1. Ba2Au3InBi4 (space group P-4m2): r2SCAN+rVV10 shear elastic modulus 12.4 GPa, Young modulus 34.7 GPa, Poisson's ratio ν 0.40, ρ_calc 10.1 g/cm^3, bulk modulus of elasticity 56.4 GPa, A^U 0.71
2. Sn4SbSe3 (space group I4/mmm): r2SCAN+rVV10 interband part of Im ε(ω) at a photon energy of 3 eV 17, interband part of Im ε(ω) at a photon energy of 5 eV 3.7
3. Ag2SnSb (space group R3m): vdW-DF-cx (remark: doubtful: it includes the strain energy of another functional's geometry) enthalpy of formation 0.15 eV/atom
4. SrGeWO6 (space group P312), T = 600 K: r2SCAN κL 2.2 W m-1 K-1, phonon thermal conductivity of the isotopically pure crystal 2.2 W m-1 K-1, lattice thermal conductivity at a grain size of 100 nm 1.9 W m-1 K-1, lattice contribution to the thermal diffusivity 0.79 mm²/s, volumetric heat capacity at constant volume 2.83 MJ/(m³ K), heat-capacity-weighted anharmonic phonon linewidth as a percentage of frequency 6.4
5. NaTlBeF4 (space group P21/m): r2SCAN+rVV10 shifted to the HSE06 gap 589 nm refractive index along an indicatrix axis inclined at 38° to a 1.62, n (λ = 589 nm, E at 49° to c) 1.64, n (E ∥ b, λ = 589 nm) 1.66
6. Ti2TaP2 (space group P4/mbm): r2SCAN magnitude of e²qQ/h at the Ta site 521 MHz, position of the highest-frequency peak in the tantalum NQR spectrum 112 MHz, Vzz(P) 3.55 ×10²¹ V/m², P quadrupolar asymmetry parameter ηQ 0.31
7. Li4CuH5 (space group R-3m): r2SCAN+SOC valence-band spin splitting Δv 0.00 meV, spin-splitting parameter α of the valence band 0.00 eV Å, spin splitting ΔCB 0.00 meV, conduction-band spin-splitting constant α 0.00 eV Å
8. PuMnAl2 (space group Cmcm): r2SCAN max. atomic moment 4.46 μ_B, magnetization 0.48 T, absolute spin polarisation at the Fermi level 25 %
9. rutile magnesium fluoride: r2SCANh theoretical band gap Eg 9.22 eV; vs experiment: band gap 12.4 eV (reflectance)
10. Ba3SnCl8 (space group I4/mmm): r2SCAN+rVV10 E above hull 38 meV per atom, atomisation energy per atom 4.26 eV/atom, ρ_calc 3.65 g/cm^3, formation enthalpy with spin-orbit coupling -2.536 eV/atom
11. Hf4NiSi (space group I422): PBEsol enthalpy of formation -0.53 eV/atom
12. ZrVAl2 (space group I4/mmm), on the lattice of TiVAl2: r2SCAN lowest zone-centre optic mode frequency (negative when imaginary) 123.5 cm-1, phonon contribution to the basal-plane electrical resistivity at 300 K 15.47 μΩ·cm, phonon contribution to the c-axis resistivity at 300 K 19.15 μΩ·cm, electron-phonon coupling constant λ 0.383, electronic mean free path at T = 300 K 8.181 nm